[GGA-PBEsol] BaZnP₂O₇ (space group No. 2): volume = 13 Å³/atom; vs experimental value: volume = 13.01 Å³/atom (diffraction)
[r²SCAN + SOC] Cs(NH₃)NH₂ (space group No. 62), p-type conduction (remark: The holes are so heavy that they may hop rather than move in bands, which the calculation assumes): Seebeck coefficient at 600 K (doping 1e+18 per cm³) = 824 μV/K, Seebeck coefficient at 600 K (doping 1e+19 per cm³) = 625 μV/K, Seebeck coefficient at 600 K (doping 1e+20 per cm³) = 427 μV/K, Seebeck coefficient at 600 K (doping 1e+21 per cm³) = 226 μV/K
[r2SCAN meta-GGA] ZnAl₁₄Si (space group No. 38): reflectance (450 nm) = 91 %, reflectance (550 nm) = 91 %, reflectance (633 nm) = 91 %, reflectance (650 nm) = 91 %
[r²SCAN+U] Mn2SnF6 (space group P-31m): energy above hull = 68 meV/atom, density = 4.20 g/cm³, formation energy with spin-orbit coupling = -2.703 eV/atom
[r2SCAN meta-GGA] InGaZnO₄ (space group No. 10), defect pair of In-site W and a F interstitial defect, alloy in an ordered configuration: transition level above valence band (+2/+1) = 1.50 eV
[r2SCAN meta-GGA] TaNi₅ (space group No. 65): elastic Debye temperature = 433.3 K
[r2SCAN meta-GGA] Ba₄InGe (space group No. 2): site moments (In) = -0.17 μB
[r2SCAN meta-GGA] Nb₁₀Si₃B₃ (space group No. 42): electrons per atom (filled shells, Nb 4d) = 4.2, band centre from the Fermi level (filled shells, Nb 4d) = -2.21 eV, electrons per atom (filled shells, Si 3p) = 2.8, band centre from the Fermi level (filled shells, Si 3p) = -3.33 eV, electrons per atom (filled shells, B 2p) = 2.5, band centre from the Fermi level (filled shells, B 2p) = -3.08 eV
[r²SCAN with HSE06 band edges] CuNb3O8 (space group P21/c), Cu vacancy, in the growth that favours it most (remark: further charges may be stable): formation energy with Fermi level in mid gap = -0.08 eV
[r2SCAN meta-GGA] Na2Rh2GeS6 (space group C2/m): hole mass (along b) = 1.7 m_e, hole mass (along a) = 1.9 m_e, hole mass (normal to the ab plane) = 3.0 m_e
[HSE06 hybrid DFT] Na₂AgPaBr₈ (space group No. 10): computed least direct gap = 2.03 eV, computed band gap with spin-orbit coupling = 1.81 eV, computed least direct gap with spin-orbit coupling = 1.85 eV
[r²SCAN+rVV10] In₂BaCl₂Br₂ (space group No. 12), using the In₂PbCl₂Br₂ cell parameters (remark: doubtful: it relaxed to a cell whose proportions differ from the given one's by over 8%): lowest optical phonon at the zone centre (negative if imaginary) = 28.30 cm⁻¹
[r2SCAN meta-GGA] MgNiIr (space group Imma): states at the Fermi level per eV per atom of its element (Ni 3d) = 0.79, states at the Fermi level per eV per atom of its element (Ir 5d) = 0.98
[GGA-PBEsol] Cu3Au-type PtCu₃, (001)-plane biaxial strain: +2.4%: lowest optical phonon at the zone centre (negative if imaginary) = 129.1 cm⁻¹
[r²SCAN+rVV10 with HSE06 band edges] wurtzite ZnTe (space group No. 186), Zn vacancy: transition level above valence band (0/-1) = 0.03 eV, transition level below conduction band (0/-1) = 2.31 eV, transition level above valence band (-1/-2) = 0.38 eV, transition level below conduction band (-1/-2) = 1.96 eV
[r2SCAN meta-GGA] CaSc₂O₄ (space group No. 227): mean on site force constant (Ca) = 170 N/m, mean on site force constant (Sc) = 248 N/m, mean on site force constant (O) = 178 N/m